Calculated properties

In the lab, SnSe (orthorhombic (GeS-type, Pnma)) shows a surface ionisation energy of 4.92 eV ((100) face, XPS secondary cut-off). LDA predicts that an atomically thin sheet of orthorhombic SnSe (Pnma, No. 62) (3 layers) has a surface IP of 4.62 eV.
HSE06@PBE gives a sheet of Bi2Te2Se (+1% biaxial strain in its plane) an IP of 5.77 eV.
When Te (P3121) is measured, the surface ionisation energy is 4.9 eV (sum of gap and electron affinity). HSE06 predicts that the (0001) facet of t-Te (11.9 Å film) has a surface IP of 5.39 eV.
LDA predicts that a sheet of PtSe2 (two layers, parallel, Se over Pt) has an IP of 5.36 eV.
r²SCAN+D4 predicts that the (0001) facet of rhombohedral YOCl has a surface IP of 8.29 eV.
rev-vdW-DF2 gives the (11-20) facet of trigonal ordered In0.5Al0.5P0.5As0.5 (P3m1, No. 156) (4.1 Å film) a surface IP of 5.70 eV.
PBE predicts that the (010) facet of monoclinic Al1 Cu3 In2 O6 (C2/m, No. 12) (14.2 Å film) has a surface IP of 4.07 eV.
PBEsol+D3 predicts that an atomically thin sheet of Bi1 Sb1 Se3 (remark: doubtful) has an IP of 5.76 eV.
PBE0@PBE gives the (010) facet of monoclinic ordered Ga0.8Al0.2As (Cm, No. 8) (4.1 Å film) a surface IP of 6.08 eV.
As measured, CdF2 (Fm-3m) has a surface ionisation energy of 11.7 eV (photoemission threshold, UPS). LDA predicts that the (110) surface of fluorite CdF2 (Fm-3m) (21.0 Å film) has a surface IP of 7.77 eV.
PBE+D3(BJ) predicts that an atomically thin sheet of Mo1 Se2 (two layers, turned 180°, Se over a hollow) has an IP of 5.07 eV.
PBEsol gives the (11-20) facet of rhombohedral N2 Si1 Zn1 (R3m, No. 160) (9.2 Å film) a surface IP of 5.45 eV.
Experimentally, the (110) surface of GaP (F-43m) has a surface ionisation energy of 6.01 eV ((110) face). HSE06@PBE predicts that the (110) surface of zinc-blende GaP (F-43m) (7.7 Å film) has a surface IP of 5.80 eV.
PBEsol gives a (010) surface slab of Al2 Ga1 N3 (about 14 Å thick ({110} on the underlying cubic axes), with Sc for the outermost Al) an IP of 3.41 eV.
r2SCAN predicts that the (010) facet of monoclinic Ge2 Se1 Sn1 Te2 (Cm, No. 8) (10.4 Å film) has a surface IP of 4.65 eV.
HSE06@PBE gives the (110) facet of zinc-blende Si0.5Ge0.5 (F-43m, No. 216) (5.9 Å film, hydrogen-capped) a surface IP of 5.07 eV.
PBE+D3(BJ) predicts that an atomically thin sheet of rhombohedral Se3 Y2 (R-3m, No. 166) (1 layer) has a surface IP of 6.67 eV.
PBEsol predicts that the (001) facet of orthorhombic-I HfO2 (5.0 Å film) has a surface IP of 7.37 eV.
PBE predicts that the (100) facet of alpha-PbO2 (Pbcn, No. 60) (7.6 Å film) has a surface IP of 7.80 eV.
WC predicts that the (010) facet of orthorhombic Ge1 Si4 Sn1 (Imm2, No. 44) (6.0 Å film, hydrogen-capped) has a surface IP of 4.15 eV.
LDA gives the (010) surface of Sc3Al2N5 (Immm) (8.9 Å film) a surface IP of 4.28 eV.
LDA predicts that a sheet of ZrS2 (+1.5% uniaxial strain along a shortest lattice vector) has an IP of 6.48 eV.
PBE predicts that the (110) facet of cubic Hf1 O4 Si1 (F-43m, No. 216) (11.7 Å film) has a surface IP of 5.50 eV.
PBEsol gives the (11-20) surface of BeZnS2 (R3m) (9.0 Å film) a surface IP of 6.19 eV.
optB86b-vdW gives an atomically thin sheet of monoclinic ordered Bi2S1.5Te1.5 (Cm, No. 8) (2 layers) (remark: doubtful) a surface IP of 4.84 eV.
r²SCAN+rVV10 predicts that the (101) surface of AlSbO4 (P21212) has a surface IP of 8.13 eV.
r2SCAN predicts that an atomically thin sheet of Bi2 Ge1 Te4 (+3% biaxial strain in its plane) (remark: doubtful) has an IP of 4.91 eV.
r²SCAN+D4 predicts that the (100) facet of orthorhombic Al2 B1 N3 (Cmc2_1, No. 36) (13.4 Å film) has a surface IP of 5.01 eV.
In the lab, KI (Fm-3m) shows a surface ionisation energy of 7.3 eV (photoemission threshold). r²SCAN+rVV10 gives the (100) surface of KI (Fm-3m) a surface IP of 5.96 eV.
HSEsol predicts that the (11-20) facet of rhombohedral ordered Al0.75In0.25As0.25Sb0.75 (R3m, No. 160) (4.3 Å film) has a surface IP of 4.63 eV.
PBEsol predicts that the (11-20) surface of CdGeO3 (R-3c) (5.3 Å film) has a surface IP of 6.30 eV.
HSE06@PBE gives an atomically thin sheet of monoclinic ordered In0.25Ga0.75Se (Cm, No. 8) (2 layers) (remark: doubtful) a surface IP of 5.84 eV.